r2SCAN+U+rVV10 predicts that MnTiBr4 (space group P-3m1) has a maximum atomic magnetic moment μ_max of 4.56 μ_B, a spontaneous magnetization of 0.00 T and a lowest energy among non-FM spin configurations, referenced to FM of -10 meV per magnetic atom.
r2SCAN meta-GGA predicts that L12 MnPd3 (remark: the magnetic order is undecided) has a maximum atomic magnetic moment μ_max of 4.18 μ_B, a spontaneous magnetization of 0.00 T, an absolute DOS spin polarization at EF of 0.0 % and a lowest energy among non-FM spin configurations, referenced to FM of -4 meV per magnetic atom. Measurements on MnPd3 (I4/mmm) find an ordered moment of 4 μB (for Mn, give or take 0.2, by neutron diffraction, on a polycrystal).
r2SCAN+rVV10 gives MnC3S (space group C2/m) a maximum atomic magnetic moment μ_max of 4.19 μ_B, a spontaneous magnetization of 0.00 T, an absolute DOS spin polarization at EF of 0.0 % and a lowest energy among non-FM spin configurations, referenced to FM of -187 meV per magnetic atom.
r2SCAN meta-GGA gives BaFe2GeP (space group I4mm) a maximum atomic magnetic moment μ_max of 2.51 μ_B, a spontaneous magnetization of 0.00 T, an absolute DOS spin polarization at EF of 0.0 % and a lowest energy among non-FM spin configurations, referenced to FM of -144 meV per magnetic atom.
HSE06 hybrid DFT gives CrAsO4 (space group I41md) a maximum atomic magnetic moment μ_max of 2.37 μ_B, a spontaneous magnetization of 0.00 T and a lowest energy among non-FM spin configurations, referenced to FM of -12 meV per magnetic atom.
r2SCAN meta-GGA predicts that ThCr2Si2-type SmCo2P2 (remark: 4f moments left out; the magnetic order is undecided) has a maximum atomic magnetic moment μ_max of 0.91 μ_B, a spontaneous magnetization of 0.29 T, an absolute DOS spin polarization at EF of 0.0 % and a lowest energy among non-FM spin configurations, referenced to FM of 0.0 meV per magnetic atom.
r2SCAN+U gives RuVF8 (space group P-1) a maximum atomic magnetic moment μ_max of 1.05 μ_B, a spontaneous magnetization of 0.00 T and a lowest energy among non-FM spin configurations, referenced to FM of -5 meV per magnetic atom.
r2SCAN+rVV10 predicts that LaNi2SbO6 (space group C2/m) has a maximum atomic magnetic moment μ_max of 1.63 μ_B, a spontaneous magnetization of 0.00 T and a lowest energy among non-FM spin configurations, referenced to FM of -2 meV per magnetic atom.
DFT (PBE) predicts that TiMn2 (space group Fd-3m) has a maximum atomic magnetic moment μ_max of 0.68 μ_B, a spontaneous magnetization of 0.36 T, an absolute DOS spin polarization at EF of 25 % and a lowest energy among non-FM spin configurations, referenced to FM of 13 meV per magnetic atom.
r2SCAN+U predicts that LiCr(CO3)2 (space group R-3) (remark: the magnetic order is undecided) has a maximum atomic magnetic moment μ_max of 2.48 μ_B, a spontaneous magnetization of 0.39 T and a lowest energy among non-FM spin configurations, referenced to FM of 0.0 meV per magnetic atom.
r2SCAN meta-GGA predicts that Zr5RuSn2 (space group I4/mcm) (remark: the magnetic order is undecided) has a maximum atomic magnetic moment μ_max of 0.11 μ_B, a spontaneous magnetization of 0.06 T, an absolute DOS spin polarization at EF of 9 % and a lowest energy among non-FM spin configurations, referenced to FM of 2 meV per magnetic atom.
r2SCAN+U+rVV10 predicts that Mn2CrCl6 (space group C2/m) has a maximum atomic magnetic moment μ_max of 4.44 μ_B, a spontaneous magnetization of 0.36 T and a lowest energy among non-FM spin configurations, referenced to FM of -14.4 meV per magnetic atom.
r2SCAN meta-GGA predicts that EuZrP2 (space group R-3m) has a maximum atomic magnetic moment μ_max of 6.61 μ_B, a spontaneous magnetization of 0.00 T, an absolute DOS spin polarization at EF of 0.0 % and a lowest energy among non-FM spin configurations, referenced to FM of -7 meV per magnetic atom.
r2SCAN meta-GGA gives β-Ni(OH)2 a maximum atomic magnetic moment μ_max of 1.68 μ_B, a spontaneous magnetization of 0.00 T and a lowest energy among non-FM spin configurations, referenced to FM of -2 meV per magnetic atom. When it is measured, the ordered moment is 2 μB (beta, brucite type, powder, for Ni, neutron diffraction).
r2SCAN+U predicts that Cu2MnO3 (space group Cm) has a maximum atomic magnetic moment μ_max of 3.34 μ_B, a spontaneous magnetization of 0.51 T and a lowest energy among non-FM spin configurations, referenced to FM of -29 meV per magnetic atom.
r2SCAN meta-GGA gives Mn3SnH (space group Pm-3m) a maximum atomic magnetic moment μ_max of 3.18 μ_B, a spontaneous magnetization of 0.00 T, an absolute DOS spin polarization at EF of 0.0 % and a lowest energy among non-FM spin configurations, referenced to FM of -91 meV per magnetic atom.